First-principles data

crystal	symmetry	system	method	remark	result	expt.
SmRh(110)/MgAl$_{2}$Se$_{4}$(0001) junction	-	-	r2SCAN+rVV10	-	minimum distance across the interface d$_{min}$ 2.52 angstrom; interface dipole (ID) 0.0107 eV	-
Cu$_{2}$SnS$_{3}$(010)/AlAs(100) junction	-	-	r2SCAN+rVV10	-	work of separation per unit area 1.56 J/m²; minimum distance across the interface d$_{min}$ 2.25 angstrom; interface dipole (ID) -0.388 eV	-
CaAgBi2	P4/nmm	-	r2SCAN+rVV10	-	density of states at the Fermi level 0.44 per eV per atom	-
ZnGeO$_{3}$ ilmenite (10$\bar{1}$4) surface	-	terminated by O over 2 O, from the bulk band edges	HSE	-	surface EA 4.4 eV	-
tetragonal CrRuIr$_{2}$	P4/mmm	-	r²SCAN	-	net magnetization 0.19 T; spin polarisation at the Fermi level 13 %	-
monoclinic LaAlO$_{3}$	P2$_{1}$/c	-	r²SCAN	-	hull distance 101 meV/atom; cohesion energy 6.73 eV atom⁻¹; D$_{calc}$ 4.63 g/cc	LaAlO3 (pseudocubic perovskite, R-3c): density = 6.51 g/cm³ (single crystal, 298 K)
ScCrO3	R3c	-	r2SCAN+U	-	calculated band-gap energy 3.1 eV	-
cubic perovskite BaRuO$_{3}$	-	-	r²SCAN	-	average on-site force constant of Ba 116 N/m; average on-site force constant of Ru 349 N/m; average on-site force constant of O 133 N/m	-
orthorhombic MnNi$_{4}$Ir	Cmmm	-	r²SCAN	-	density of states at the Fermi level 0.78 per eV per atom	-
cubic Sr$_{6}$SnO$_{8}$	Fm$\bar{3}$m	self-trapped electron polaron	r²SCAN	no self-trapped carrier was found	E$_{trap}$ 0.00 eV	-
monoclinic Rb$_{3}$PrPm$_{2}$Te$_{6}$	C2/m	-	HSE	4f levels left out	calculated band-gap energy 1.9 eV	-
trigonal Al$_{6}$P$_{3}$AsSb$_{2}$	P3m1	-	PET-MAD-S 1.6 (machine-learned potential)	-	lowest q = 0 optical phonon frequency ν$_{opt}$ (minus sign if imaginary) 40.63 cm-1	-
In7As5Sb2	I-4m2	-	GGA-PBEsol	-	G$_{Hill}$ 23.74 GPa; E$_{VRH}$ 61.68 GPa; C$_{11}$ 88.04 GPa; C$_{12}$ 25.85 GPa; C$_{13}$ 40.68 GPa; C$_{33}$ 70.24 GPa	-
orthorhombic Mg$_{2}$Rh$_{3}$In$_{3}$	Immm	-	r²SCAN	-	principal EFG component V$_{zz}$ at the Mg site 0.86 ×10²¹ V/m²; magnesium electric field gradient (EFG) asymmetry parameter 0.07; unsigned quadrupole coupling constant (QCC) of Mg 4.16 MHz; highest nuclear quadrupole resonance frequency of magnesium 1.25 MHz	-
AuHf in contact with amorphous Al$_{2}$O$_{3}$	-	-	r2SCAN with HSE06 band edges	a learned potential made the glass; doubtful	p-type barrier height 4.57 eV	-
cubic Ra$_{2}$Si	Fm$\bar{3}$m	-	GGA-PBEsol	-	N(E) within ~0.2 eV of E$_{F}$ 0.319 states/eV per atom; average v$_{F}$ 2.735 10⁵ m/s	-
tetragonal TiTaPd	P4/nmm	-	r²SCAN	-	absorption cross section per particle volume (C$_{abs}$/V) for a small sphere immersed in water, 400 to 700 nm 12 μm²/μm³; absorption cross section per particle volume (C$_{abs}$/V) for a small sphere immersed in water, 700 to 1350 nm 4.5 μm²/μm³	-
trigonal Li$_{2}$Nb$_{2}$SeS$_{3}$	P3m1	-	r²SCAN	-	hull distance 7 meV/atom; cohesion energy 4.86 eV atom⁻¹; D$_{calc}$ 4.73 g/cc	-
K2Au2SnS4	P-1	holes	r2SCAN with spin–orbit coupling	-	(S²σ/τ)_max at T = 300 K 4.5 ×10¹⁰ W/(m K² s); (S²σ/τ)_max at T = 600 K 7.7 ×10¹⁰ W/(m K² s); (S²σ/τ)_max at T = 900 K 8.5 ×10¹⁰ W/(m K² s)	-
orthorhombic Sc$_{2}$HfIr$_{3}$	Cmmm	-	r²SCAN	-	Hf–Ir nearest-neighbor distance 2.78 angstrom; Sc–Ir nearest-neighbor distance 2.81 angstrom	-
VWAs4	Cm	-	r²SCAN	-	modulus of rigidity 97.8 GPa; modulus of elasticity 237 GPa; lateral contraction ratio ν 0.21; D$_{calc}$ 8.91 g/cc; bulk modulus −V(∂P/∂V) 138 GPa; universal elastic anisotropy (A$_{U}$) 0.20	-
La2GeI2	R-3m	-	r2SCAN+rVV10	-	hull distance 0.0 meV/atom; cohesion energy 4.58 eV atom⁻¹; D$_{calc}$ 5.35 g/cc; ΔE$_{f}$ with SOC -1.483 eV atom⁻¹	-
CeO6Ra2Re	Fm-3m	-	r2SCAN+U	-	density of states effective mass for electrons 7.6 m₀; N$_{C}$ (300 K) 5.3e+20 cm^-3; separation between the lowest conduction band and the next one of the same spin 0.06 eV; hole effective mass m$_{p}$* 0.95 m₀; m$_{dh}$* 1.9 m₀; effective density of states in the valence band at 300 K 6.6e+19 cm^-3	-
ScSb–c-BN(110) interface	-	-	r²SCAN	-	areal energy density of the interface 3.10 J/m²	-
β-ZnP2	P21/c	at 300 K	r²SCAN	-	cubic-to-harmonic force ratio in percent at classical thermal displacements 15; 100 × τ$_{4ph}$⁻¹/τ$_{total}$⁻¹ for heat-carrying modes 6; percent of lattice heat conduction due to interband phonon tunneling 1	-
La2Te3	I-42d	-	r2SCAN+rVV10	-	La 5d orbital occupancy per atom 1.9; La 4f orbital occupancy per atom 0.2; occupied La 4f band centre relative to the VBM -1.30 eV; Te 5s orbital occupancy per atom 1.7; occupied Te 5s band centre relative to the VBM -10.43 eV; Te 5p orbital occupancy per atom 4.5	-
ZrPt4Sn	F-43m	-	MACE-MPA-0 (machine-learned potential)	-	cell volume per atom 18 Å3/atom	-
monoclinic Cu$_{2}$SiSe$_{3}$	Cc	+1.5% (010) biaxial strain	r²SCAN	-	effective mass of electrons 0.12 m₀	-
tetragonal Pu$_{2}$Rh$_{2}$In	P4/mbm	-	r²SCAN	One compound that might be among its lowest competing phases, Pu5Rh4 (from the Materials Project, space group Pnma, with 36 atoms in its primitive cell), went uncalculated, so the energy above the hull may be too low	hull distance 0.0 meV/atom	-
orthorhombic KNaPtO$_{2}$	Pmmn	-	r²SCAN	-	net magnetic moment μ 0.0 Bohr magnetons per atom	-
tetragonal RbTl$_{2}$NbSe$_{4}$	I$\bar{4}$2m	pressure: 1 GPa	r2SCANh	-	calculated band-gap energy 2.7 eV	-
wurtzite GaN	P63mc	Zn on Ga's site	HSE	shallow levels aren't counted	most positive stable charge state 0 e; most negative stable charge state -1 e	-